{"formula": "NaLi2Br3", "sg": "Cmc21", "xc": "hybrid DFT (HSE06)", "calculated band-gap energy [eV]": 5.7}
{"formula": "Sr2FeRhO6", "sg": "P4/mmm", "xc": "DFT (r2SCAN)", "calculated band-gap energy [eV]": 0.0}
{"formula": "hexagonal diamond Si", "sg": "P6_3/mmc", "case": "under uniaxial strain of +0.5% in the [11-20] direction", "xc": "hybrid DFT (HSE06)", "calculated band-gap energy [eV]": 0.9, "experiment": "unstrained Si (4-layer polytype, P63/mmc): band gap = 1.2 eV (optical transmission)"}
{"formula": "Hf(TeO3)2", "sg": "P2_1/c", "xc": "DFT-PBE", "calculated band-gap energy [eV]": 4.1}
{"formula": "BiIrS3", "sg": "Pnma", "xc": "hybrid DFT (HSE06)", "calculated band-gap energy [eV]": 1.1}
{"formula": "Li2Mg3SnTe2", "sg": "P3m1", "xc": "hybrid DFT (HSE06)", "calculated band-gap energy [eV]": 1.2}
{"formula": "Ti3W3Al2", "sg": "R32", "xc": "revPBE", "calculated band-gap energy [eV]": 0.0}
{"formula": "Li2PbSiS4", "sg": "I-42m", "xc": "DD-r²SCANH with spin-orbit coupling", "calculated band-gap energy [eV]": 2.5, "experiment": "band gap = 2.51 eV (tetragonal)"}
{"formula": "K2PtP2", "sg": "Cmcm", "xc": "hybrid DFT (HSE06)", "calculated band-gap energy [eV]": 1.2}
{"formula": "LiZnNiF6", "sg": "Cmmm", "xc": "r²SCAN+U", "calculated band-gap energy [eV]": 1.0}
{"formula": "Eu3B2N4", "sg": "Immm", "xc": "DFT (r2SCAN)", "calculated band-gap energy [eV]": 0.0}
{"formula": "SrAlPO", "sg": "P6_3mc", "xc": "G0W0 with spin-orbit coupling", "calculated band-gap energy [eV]": 3.7}
{"formula": "TiMo2Al", "sg": "Fm-3m", "xc": "DFT (r2SCAN)", "calculated band-gap energy [eV]": 0.0}
{"formula": "OsSb2", "sg": "Pnnm", "case": "(100) surface, 11.9 Å film", "xc": "DFT-PBEsol", "calculated band-gap energy [eV]": 0.0, "experiment": "bulk OsSb2 (Pnnm): optical gap = 0.21 eV (at 298 K, by diffuse reflectance)"}
{"formula": "BaMg2P2", "sg": "P-3m1", "xc": "hybrid DFT (HSE06)", "calculated band-gap energy [eV]": 1.8}
{"formula": "KAg2VS4", "sg": "P2", "xc": "hybrid DFT (HSE06)", "calculated band-gap energy [eV]": 1.6}
{"formula": "InReO4F2", "sg": "P-1", "xc": "hybrid DFT (HSE06)", "calculated band-gap energy [eV]": 5.1}
{"formula": "Ba2ZrTiO6", "sg": "P4/mmm", "xc": "WC", "calculated band-gap energy [eV]": 2.1, "experiment": "Ba2ZrTiO6 (alloy, Pm-3m): band gap = 3.3 eV (diffuse reflectance)"}
{"formula": "K5Ti3O6F5", "sg": "P2_1/m", "xc": "hybrid DFT (HSE06)", "calculated band-gap energy [eV]": 4.3}
{"formula": "Ga7AlP8", "sg": "P-4m2", "case": "biaxially strained by +2.4% in the (001) plane, cell otherwise fixed", "xc": "PBEsol+D3", "calculated band-gap energy [eV]": 1.3}
{"formula": "CdIn2S4", "sg": "Fd-3m", "xc": "MS2", "calculated band-gap energy [eV]": 1.7, "experiment": "band gap = 2.35 eV (single crystal, room-temperature optical absorption)"}
{"formula": "TlAgS", "sg": "Pnma", "xc": "hybrid DFT (HSE06)", "calculated band-gap energy [eV]": 1.4}
{"formula": "Li11Ta3O9F4", "sg": "Cm", "xc": "hybrid DFT (HSE06)", "calculated band-gap energy [eV]": 2.7}
{"formula": "spinel Hf3N4", "xc": "hybrid DFT (HSE06)", "calculated band-gap energy [eV]": 1.9, "experiment": "Hf3N4 (I-43d): band gap = 1.8 eV (at an unstated temperature, by x-ray absorption and emission)"}